* BaGe2 (P6/mmm, #191): OFR2 average volume per atom 27.4 A^3/atom; vs measured: BaGe2 (I41/amd): volume 27.76 Å³/atom (diffraction)
* (NH4)2HPO3·H2O (P21/c, #14): r2SCAN+rVV10 distance between the nearest hydrogen and oxygen atoms 0.98 angstrom, distance between the nearest nitrogen and hydrogen atoms 1.03 angstrom, distance between the nearest hydrogen and phosphorus atoms 1.42 angstrom, distance between the nearest phosphorus and oxygen atoms 1.53 angstrom
* NpHBr2 (P63/mmc, #194): r2SCAN+rVV10 per-atom electron population of the occupied Np(6d) states 2.0, per-atom electron population of the occupied Np(5f) states 4.2, Np 5f-band center vs. VBM (occupied states) -0.40 eV, per-atom electron population of the occupied H(1s) states 1.1, H 1s-band center vs. VBM (occupied states) -3.71 eV, per-atom electron population of the occupied Br(4p) states 5.2
* Ca7Sn2GeN2 (Cmmm): DFT (r2SCAN) (remark: metallic, and in good metals electrons carry most of the heat) K/μ 1.22, longitudinal sound velocity 5.49 km s⁻¹, transverse sound velocity 3.44 km s⁻¹, average elastic wave velocity v_m 3.78 km s⁻¹, T_D 394 K, glass limit of κ_lat 0.84 W/m-K
* NiCuAl (P-3m1): DFT (r2SCAN) ΔH_f -0.38 eV/atom
* CaY2Cu2 (P4/mbm, #127): DFT (r2SCAN) average volume per atom 24.3 A^3/atom
* LiNbO3-type NiPbO3: hybrid DFT (HSE06) (remark: doubtful: the cells may be in different spin or electronic states, so their differences needn't come from the stated change) theoretical band-gap energy 0.00 eV
* HgZnS2 (Cm): HSE06 with spin–orbit coupling intrinsic carrier concentration n_i at T = 900 K 2.2e+15 cm⁻³